Computed values

compound; symmetry; system; theory; remark; top zone-centre optical mode [1/cm]; lab value
Mg2Si; Fm-3m, #225; at a pressure of 3 GPa; SG4; without LO-TO splitting; 311; Mg2Si (Fm-3m) at ambient pressure: highest zone-centre phonon = 266.9 cm⁻¹ (300 K, infrared-active TO mode)
RuBiBa2O6; Fm-3m, #225; -; r²SCAN; "has imaginary modes; without LO-TO splitting"; 706; -